Calculated properties

Calculations on AlB4N5 (space group No. 82) (2 GPa) with PBEsol+D3(BJ) yield a computed smallest direct gap of 4.523 eV.

With SCAN+rVV10, we obtain for LaFBr2 (space group No. 160) (in the unit cell of LaFI2) a computed smallest direct gap of 4.436 eV.

With GGA-PBEsol, we obtain for Pb2CdS2Se (space group No. 44) a computed smallest direct gap of 1.015 eV.

Calculations on ScBi2O4Cl (space group No. 123) with HISS yield a computed smallest direct gap of 3.346 eV.

Calculations on the (1 0 0) facet of AgZnAsO4 (space group No. 82) (7.5 Å thick film) with HISS+SOC yield a computed smallest direct gap of 3.714 eV.

Calculations on Ag2GeTe3 (space group No. 36) (biaxially strained by -1.5% in the (100) plane) with HSE yield a computed smallest direct gap of 0.766 eV, an energy relative to the unstrained structure of 2.992 meV per atom and a ⟨σ_∥⟩ (tension positive) of -0.977 GPa.

Calculations on AgCuCdSiTe4 (space group No. 82) (biaxially strained by -0.8% in the (001) plane) with HSEsol yield a computed smallest direct gap of 1.103 eV.

With HSE06+D3, we obtain for F (space group No. 12) a computed smallest direct gap of 6.150 eV.

Calculations on YMg2SbO6 (space group No. 146) (in the unit cell of YCd2SbO6) with GGA-PBEsol yield a computed smallest direct gap of 2.864 eV.

Calculations on a 2D sheet of In2Si2P3Br3 with N12-SX yield a computed smallest direct gap of 2.531 eV.

Calculations on In2Al3P5 (space group No. 119) (2 GPa) with vdW-DF3-opt2 yield a computed smallest direct gap of 1.372 eV.

Calculations on MgK2SnS4 (space group No. 111) with OFR2 yield a computed smallest direct gap of 1.655 eV.

In experiments on MgZnO2 (alloy, P63mc), the band gap is 4.5 eV (film). Calculations on MgZnO2 (space group No. 141) (7.5 GPa) with TPSSh yield a computed smallest direct gap of 4.468 eV.

As measured, unstrained LiNbO3 (R3c) has a smallest direct gap of 4.0 eV (single crystal, 298 K, direct transition). Calculations on ilmenite-type LiNbO3 (sheared by +3% between the [1-100] and [11-20] axes) with HSE yield a computed smallest direct gap of 5.515 eV, an energy relative to the unstrained structure of 1.805 meV per atom and a shearing stress of 1.721 GPa.

With SCAN0, we obtain for Ba3MoO6 (space group No. 12) (sheared by +4.5% between the [100] and [010] axes) a computed smallest direct gap of 4.740 eV.